Within rev-vdW-DF2, hexagonal Ga2 Mg1 [P63/mmc] is found to have a mean atomic volume of 19 Å3/atom. As measured, it has a volume of 19.01 Å³/atom (diffraction).
Within HSE06, NaScTi2O6 [Pmn21] is found to have a clamped-ion dielectric permittivity ε(∞) of 5.12, a lowest zone-centre optical mode frequency of -120 1/cm and a top of the phonon spectrum at Γ with the LO–TO correction applied of 862 1/cm.
tetragonal Cl1 K1 O4 [I41/a] (no spin) was studied in PBE, where its D_calc equals 2.35 g cm⁻³ and its energy of cohesion equals 3.08 eV/atom. Experiment gives Cl1 K1 O4 (Pnma) a density of 2520 kg/m³, or 2.52 g/cm³ (298 K).
Ni2Co2O5 [C2/m] was studied in r²SCAN+U, where its D_calc equals 6.22 g cm⁻³ and its formation energy ΔEcp relative to the most competing phases equals 71 meV/atom.
triclinic Br6 Hg3 Te1 [P1] was studied in r²SCAN+rVV10, where its D_calc equals 5.96 g cm⁻³ and its energy of cohesion equals 1.82 eV/atom.
Within LDA, chalcopyrite CuInSe2 (at 2 GPa) is found to have a minimum optical phonon frequency ω_min at the Γ point (imaginary modes negative) of 53.98 1/cm.
Within HSE06, tetragonal SrTiO3 [I4/mcm] is found to have a theoretical smallest direct gap of 3.41 eV, a D_calc of 5.16 g cm⁻³ and a formation energy ΔEcp relative to the most competing phases of -35 meV/atom. In the lab, SrTiO3 (I4/mcm) shows a band gap of 3.26 eV (perovskite, single crystal, 3 K, optical absorption). In the lab, SrTiO3 (Pm-3m) shows a density of 5.12 g/cm³ (293 K).
Within SCAN, a two-dimensional (2D) nanosheet of Hf4 Pt1 S12 Sn1 is found to have a valence band maximum below the vacuum level of 6.6 eV.
UGe2 [P21/m] was studied in r2SCAN, where its net spin moment equals 0.0 μB per atom. In the lab, UGe2 (Cmmm) shows a net moment of 0.467 μB/atom (roughly, by magnetisation measurements).
Within r2SCAN, CsVWO6 [Imma] is found to have a D_calc of 6.00 g cm⁻³ and an energy of cohesion of 5.80 eV/atom.
triclinic ordered Si2.25Ge0.75N4 [P1] (-1% biaxial strain in the (100) plane) was studied in PBE, where its static dielectric constant ε0 equals 9.
Within PET-OMAD-S (machine-learned potential), tetragonal Ag1 Au1 Sn1 [I4/mmm] is found to have a B0 of 92 GPa.